DFT results

DFT-r2SCAN run on monoclinic Ba2In3Pt (Cm, #8) finished: formation energy = -0.69 eV per atom
DFT-r2SCAN run on tetragonal Ba3MgTe4 (P-42_1c, #114) finished: volume = 37.9 Å³ per atom
DFT-HSE06 run on AlSn4Sb5 (R3m) finished: computed band gap = 0.48 eV
DFT-r2SCAN run on YScAl (Cmcm) finished: mean Bader charge (Y) = 1.29 e, mean Bader charge (Al) = -1.90 e
DFT-HSE06 run on hexagonal CdCl3Cs (P6_3/mmc, #194), with the lattice vectors of FrCdCl3 finished: computed smallest direct gap = 5.103 eV [expt.: CdCl3Cs (hexagonal perovskite, P63/mmc): optical gap 5.13 eV (nanostructure, diffuse reflectance UV-vis)]
DFT-HSE06 run on Ba3Sn2O7 (I4/mmm) finished: computed least direct gap = 3.87 eV, computed band gap with spin-orbit coupling = 3.54 eV, computed least direct gap with spin-orbit coupling = 3.81 eV
DFT-HSE06 run on trigonal AlO3Sn (P-31m, #162) finished: computed band gap = 3.47 eV
r²SCAN with HSE06 band edges run on orthorhombic O9Pb3Ti2Zr (Pmm2, #25), vacant Zr site (Va_Zr) (remark: further charges may be stable) finished: transition level above valence band (0/-2) = 0.57 eV, transition level below conduction band (0/-2) = 2.81 eV, transition level above valence band (-2/-4) = 0.61 eV, transition level below conduction band (-2/-4) = 2.78 eV
r²SCAN with HSE06 band edges run on Al2MgO4 spinel, Si-on-Al substitution (Si_Al), growth conditions giving the lowest defect formation energy (remark: further charges may be stable) finished: formation energy with Fermi level in mid gap = -0.07 eV
DFT-r2SCAN run on purple plague (Al2Au), dilute Y impurity (remark: it replaces Al) finished: heat of solution at saturation = 1.80 eV, change of volume = 17.1 Å³ per solute atom, strongest binding with a neighbouring vacancy = 0.78 eV
DFT-r2SCAN run on amorphous Co46Fe29B20Ta5 (remark: a learned potential made the glass) finished: harmonic heat capacity (500 K) = 0.433 J/(g K), harmonic heat capacity (600 K) = 0.440 J/(g K)
r²SCAN+SOC run on monoclinic O3SbY3 (C2/m, #12), electrons in the conduction band (remark: The undoped crystal's own electrons and holes change the coefficient by 10 μV/K or more up to 10¹⁹ per cm³ at 600 K and up to 10²⁰ at 900 K, and the second set's often at heavier doping and lower temperature too. Those values, of which some even have their sign reversed, hang on the gap, and on giving electrons and holes the same relaxation time. r2SCAN usually makes a gap too narrow. HSE06 gives these bands a gap of 0.95 eV) finished: Seebeck coefficient at 900 K (doping 1e+18 per cm³) = 388 μV/K, Seebeck coefficient at 900 K (doping 1e+19 per cm³) = 218 μV/K, Seebeck coefficient at 900 K (doping 1e+20 per cm³) = -342 μV/K, Seebeck coefficient at 900 K (doping 1e+21 per cm³) = -181 μV/K
r²SCAN with HSE06 band edges run on hexagonal H7LiMg2Ru (P6_3/mmc, #194), native Ru interstitial (Ru_i), atomic chemical potentials pinned by the products of host decomposition finished: formation energy with Fermi level at valence band top (charge -3) = 14.79 eV, formation energy with Fermi level at valence band top (charge -4) = 18.88 eV
r²SCAN+rVV10 run on trigonal Bi2EuMg5Sb2 (P-3m1, #164) finished: magnetisation = 0.29 T, spin polarisation at Fermi level = 94 %
r²SCAN+rVV10 run on trigonal ORb6Te2 (P-3m1, #164) finished: mean phonon frequency (Rb) = 73 cm-1, mean phonon frequency (O) = 249 cm-1, mean phonon frequency (Te) = 66 cm-1
r²SCAN+rVV10 run on glassy 61Al2O3·27La2O3·12Nb2O5 (remark: a learned potential made the glass; this method failed its lab check; its conductivities tend to be low) finished: Allen-Feldman thermal conductivity at 300 K = 0.921 W/(m K), thermal diffusivity at 300 K = 0.401 mm²/s
DFT-r2SCAN run on monoclinic H3KNO3P (P2_1/c, #14) finished: energy above hull = 0.0 meV/atom, cohesive energy = 4.27 eV/atom, density = 2.08 g/cm³
MACE-MPA-0 (machine-learned potential) run on orthorhombic Al4CuPtRh2 (C222, #21) finished: shear modulus (Hill average) = 76.61 GPa, Young's modulus (Hill average) = 200.1 GPa, Poisson's ratio (Hill average) = 0.306, longitudinal speed of sound in a polycrystal = 5.667 km/s, transverse speed of sound in a polycrystal = 2.998 km/s, elastic Debye temperature = 414.6 K
DFT-r2SCAN run on Zr3Pd4Bi2Sb2 (I-42m) finished: rms displacement along one axis at 298 K (Zr) = 0.073 Å, rms displacement along one axis at 298 K (Pd) = 0.081 Å, rms displacement along one axis at 298 K (Bi) = 0.078 Å, rms displacement along one axis at 298 K (Sb) = 0.080 Å
DFT-r2SCAN run on Y-123 (Ba2Cu3O7Y) finished: plasma frequency = 2.26 eV, rms Fermi velocity = 3.74 ×10⁵ m/s, resistivity times mean free path = 37.3 ×10⁻¹⁶ Ω m², lowest plasma frequency = 0.48 eV, highest plasma frequency = 3.39 eV, resistivity times mean free path along best axis = 17.5 ×10⁻¹⁶ Ω m² [expt.: plasma energy 3 eV (ceramic, from integral of optical conductivity, infrared reflectivity)]
r²SCAN+rVV10 run on glassy Hf0.54Zr0.46O0.8N0.8 (remark: a learned potential made the glass) finished: harmonic heat capacity (500 K) = 0.357 J/(g K), harmonic heat capacity (600 K) = 0.369 J/(g K)
r²SCAN+rVV10 run on orthorhombic Ag2CaSe4Sn (I222, #23) finished: bulk modulus = 34 GPa
r²SCAN+rVV10 run on triclinic BaGa2GeSe6 (P1, #1), absolute temperature 300 K finished: lattice thermal conductivity = 0.80 W/(m K), isotopically pure lattice thermal conductivity = 0.82 W/(m K), lattice thermal conductivity in 100 nm grains = 0.67 W/(m K), lattice thermal diffusivity = 0.54 mm²/s, isochoric heat capacity = 1.48 MJ/(m³ K), heat capacity weighted anharmonic linewidth percent of frequency = 2.5 [expt.: BaGa2GeSe6 (R3): thermal conductivity 0.63 W/(m K) (in the basal plane, 298 K)]
DFT-HSE06 run on glassy Si33.33O66.67, Ce-on-Si substitution (Ce_Si) (remark: this method missed its lab check; a learned potential made the glass; HSE06 spreads holes too much in silica) finished: standard deviation over sites of the vertical level above valence band (charge +1 to 0) = 0.42 eV, standard deviation over sites of the vertical level above valence band (charge 0 to -1) = 0.17 eV, standard deviation over sites of the vertical level above valence band (charge -1 to 0) = 0.19 eV